{"formula": "Y5Ru2O12", "sg": "C2/m", "case": "(11-2) surface", "xc": "r²SCAN", "r2SCAN-calculated adsorption energy E_ads for H2O [eV]": -1.16}
{"formula": "(001) Ba4Sr3O2(O2)5 surface", "sg": "#12", "xc": "r²SCAN", "remark": "the crystal distorts in a learned potential", "surface semi-local DFT ionization potential (IP) [eV]": 1.55, "surface electron affinity χ from a semilocal functional [eV]": -0.85}
{"formula": "potassium tantalum fluoride (K2TaF7)", "sg": "#62", "xc": "r²SCAN", "electron effective mass mn* (density of states) [m0]": 23, "conduction band effective density of states Nc at 300 K [cm⁻³]": 2.7e+21, "E_CB2 − E_CB1 [eV]": 0.00, "effective mass (holes) [m0]": 35, "hole DOS effective mass [m0]": 26, "effective DOS Nv (T = 300 K) [cm⁻³]": 3.3e+21}
{"formula": "barium metagermanate (BaGeO3)", "sg": "#19", "case": "Cl(O) defect, 4a site (0.24, 0.62, 0.68), most favorable growth conditions for the defect", "xc": "r²SCAN with HSE06 band edges", "defect formation enthalpy with the Fermi energy at midgap [eV]": 1.27}
{"formula": "CoSbP", "sg": "Pbca", "xc": "r²SCAN", "modulus of the antimony nuclear quadrupole coupling e²Qq/h [MHz]": 129, "highest-frequency Sb NQR line [MHz]": 37.0, "Vzz(P) [×10²¹ V/m²]": -6.87, "quadrupole asymmetry parameter for phosphorus": 0.38}
{"formula": "palladium disulfide (PdS2)", "sg": "#14", "xc": "r²SCAN+rVV10", "intralayer electron effective mass [m0]": 0.46, "electron effective mass mn* (density of states) [m0]": 2.0, "conduction band effective density of states Nc at 300 K [cm⁻³]": 7e+19, "E_CB2 − E_CB1 [eV]": 0.00, "effective mass (holes) [m0]": 1.2, "hole effective mass parallel to the layers [m0]": 2.2}
{"formula": "NaGdPd2F8", "sg": "#97", "xc": "r²SCAN", "remark": "the magnetic order is undecided", "maximum local magnetic moment [μB]": 6.88, "μ_0M_s [T]": 0.50, "energy by which FM order is favored over the best competing order [meV per magnetic atom]": 0.0}
{"formula": "Mg3CdGa8Sn4N16", "sg": "#119", "xc": "r²SCANh", "net magnetization [Bohr magnetons per atom]": 0.00}
{"formula": "FeSbO4", "sg": "Cmmm", "xc": "r²SCAN+U", "stiffness matrix element C11 [GPa]": 498, "stiffness matrix element C12 [GPa]": 27.5, "stiffness matrix element C13 [GPa]": 148, "stiffness matrix element C22 [GPa]": 314, "stiffness matrix element C23 [GPa]": 144, "stiffness matrix element C33 [GPa]": 450}
{"formula": "La2Co2RhNi", "sg": "C2/m", "xc": "PBEsol+SOC", "net magnetization [Bohr magnetons per atom]": 0.18}
{"formula": "I4/mmm Ba2SnO4(001) on Pm-3m KMgF3(100)", "xc": "r²SCAN+rVV10 with HSE06 band edges", "ΔEv (Ba2SnO4 relative to KMgF3) [eV]": 3.57, "ΔEc (Ba2SnO4 relative to KMgF3) [eV]": -1.80}
{"formula": "Nb2Pd3Se8", "sg": "#55", "xc": "r²SCAN", "hull distance [meV/atom]": 0.0, "cohesive energy [eV per atom]": 4.22, "mass per unit volume [g/cc]": 6.19}
{"formula": "Cs2TlIrCl6", "sg": "#225", "xc": "r²SCAN+rVV10", "occupation n_5p per Cs atom": 6.0, "band center ε_5p − E_VBM of occupied Cs states [eV]": -7.45, "occupation n_6s per Tl atom": 1.9, "band center ε_6s − E_VBM of occupied Tl states [eV]": -3.85, "occupation n_6p per Tl atom": 0.9, "occupation n_5d per Ir atom": 7.4}
{"formula": "Pb2CdS3", "sg": "Immm", "case": "+3% biaxial strain in the (001) plane", "xc": "PET-MAD-S 1.6 (machine-learned potential)", "E_strain [meV/atom]": 13.50, "average in-plane stress (tensile positive) [GPa]": 2.840}
{"formula": "RbLi2Br3", "sg": "#71", "xc": "r²SCAN+rVV10", "Vzz(Rb) [×10²¹ V/m²]": 0.86, "quadrupole asymmetry parameter for rubidium": 0.09, "modulus of the rubidium nuclear quadrupole coupling e²Qq/h [MHz]": 2.78, "highest-frequency Rb NQR line [MHz]": 1.39, "Vzz(Li) [×10²¹ V/m²]": 0.028, "quadrupole asymmetry parameter for lithium": 0.52}
{"formula": "CoFeNiO4", "sg": "#74", "case": "V(Ni)[0] defect, 28-atom simulation cell", "xc": "PBEsol+DMFT", "largest paramagnetic-state d-shell local moment at long times [μB]": 4.660, "highest instantaneous on-site magnetic moment of the d electrons [μB]": 4.696}
{"formula": "Sc4SiSe3", "sg": "I4/mmm", "xc": "phonons alone in PBEsol, at 300 K", "electron MFP at 300 K [nm]": 7.6}
{"formula": "Pd8Au2Te", "sg": "C2/m", "case": "(110) surface, 11.6 Å film", "xc": "PBEsol", "work function φ [eV]": 4.98}
{"formula": "BaCaRh4In2", "sg": "P2/m", "xc": "mBEEF", "density of states within about 0.4 eV of the Fermi energy [states/eV per atom]": 0.709}
{"formula": "TlAl3(BO3)4", "sg": "#155", "xc": "r²SCAN shifted to the HSE06 gap", "direct optical absorption onset E_onset at 1 μm⁻¹ [eV]": 3.78, "calculated blueshift of the absorption onset from the bandgap [eV]": 0.55, "direct optical absorption onset E_onset at 10 μm⁻¹ [eV]": 4.13, "coefficient of direct absorption for 589 nm light [per μm]": 0.00, "theoretical maximum power conversion efficiency of a 0.5 μm thick solar cell from direct absorption [%]": 0.5}
{"formula": "V2O5", "sg": "P21/c", "xc": "r²SCAN+rVV10", "electron effective mass along [010] [m0]": 0.74, "electron effective mass m* along a direction tilted 20° from the reciprocal axis a* [m0]": 0.87, "electron m* at 20° relative to the c axis [m0]": 3.6}
{"formula": "ruthenium oxide (RuO2)", "sg": "#12", "xc": "r²SCAN", "B/G": 2.71, "speed of longitudinal sound waves [km/s]": 6.39, "shear sound velocity [km/s]": 3.18, "mean sound velocity vm [km/s]": 3.56, "θD [K]": 475, "κph,min [W m-1 K-1]": 1.4, "measured": "RuO2 (P42/mnm): Debye temperature 587 K (single crystal, calorimetric, T^3 term of specific heat)"}
{"formula": "Ni5AuSn6", "sg": "R-3", "xc": "HSE06", "density of states within about 0.4 eV of the Fermi energy [states/eV per atom]": 0.363}
{"formula": "SrCl2F8", "sg": "#97", "xc": "r²SCAN", "hole effective mass along c [m0]": 26}